Calculated properties

Nb2Zn3Ga3 (Pmmm)
functional: DFT (r2SCAN)
occupation n_4d per Nb atom: 4.9
niobium 4d band centre (filled states only, Fermi level at zero): -2.88 eV
occupation n_3d per Zn atom: 9.9
zinc 3d band centre (filled states only, Fermi level at zero): -8.17 eV
occupation n_4s per Ga atom: 1.1
gallium 4s band centre (filled states only, Fermi level at zero): -7.71 eV

stannite Cu2ZnSnS4
functional: hybrid DFT (HSE06)
computed E_g: 1.19 eV

In4AsP3 (Amm2), interstitial H, at the defect's most favorable μ limit
functional: r²SCAN+rVV10 with HSE06 band edges
remark: further charges may be stable
formation energy at the VBM for charge state +1: 0.97 eV
formation energy at the VBM for charge state -1: 3.13 eV

InAlB2Sb2P2 (Pmm2)
functional: GAM
V/N: 20.3 A^3/atom

CaScHfIr2 (I-4m2)
functional: DFT (r2SCAN)
L*: 74
a*: -1
b*: 4
colour coordinate C* (CIELAB): 4

Ti4WIr (P-3m1)
functional: DFT (r2SCAN)
L*: 80
a*: 2
b*: 2
colour coordinate C* (CIELAB): 2

BaV2F12 (C2)
functional: r²SCAN+rVV10 shifted to the HSE06 gap
zero-frequency electronic refractive index: 1.70
high-frequency relative permittivity: 2.88
refractive index at 589 nm: 1.73
birefringence Δn at long wavelengths: 0.017
double refraction for 589 nm light: 0.020
V_d: 27

RbAg2SbS4 (P3_221)
functional: LAK
lattice constant a: 6.790 Å
lattice parameter c: 16.986 Å
experimental value: a = 6.63, c = 16.7 Å (crystal structure determination)

orthorhombic ZrGe2(010)/cubic SrS(100) stack
functional: r²SCAN+rVV10
minimum interfacial distance: 2.47 Å
interfacial dipole shift: 1.61 eV

Cu2ZnTeO6 (C2/c)
functional: DFT (r2SCAN)
⟨μ_spin(Cu)⟩ including induced moments: 0.88 μ_B

MgPt9Ga2 (P4/mmm)
functional: DFT (r2SCAN)
minimum platinum–gallium bond distance d_min: 2.76 Å
nearest-neighbour spacing d(Pt–Pt): 2.76 Å
minimum magnesium–platinum bond distance d_min: 2.77 Å

HfZrTiIn (P4/nmm)
functional: DFT (r2SCAN)
DOS at the Fermi level: 0.97 per eV per atom

Ni2AuCu3 (P4/mmm)
functional: DFT (r2SCAN)
frequency of the lowest Γ-point optical mode (negative values denote imaginary frequencies): 95.19 cm^-1

Ni3CuN (Pm-3m)
functional: DFT (r2SCAN)
average Bader charge of Ni: 0.40 e
average Bader charge of Cu: 0.02 e
average Bader charge of N: -1.24 e

Rb3AgMg2Br9 (P-3m1)
functional: r²SCAN+rVV10
minimum magnesium–bromine bond distance d_min: 2.63 Å
minimum silver–bromine bond distance d_min: 2.71 Å
minimum rubidium–bromine bond distance d_min: 3.72 Å

Ti5In (P-62m), neutral In vacancy defect, in the indium-rich limit, using a cell of 36 atoms
functional: OFR2
remark: doubtful: it includes the strain energy of another functional's geometry
formation energy E_f: 3.39 eV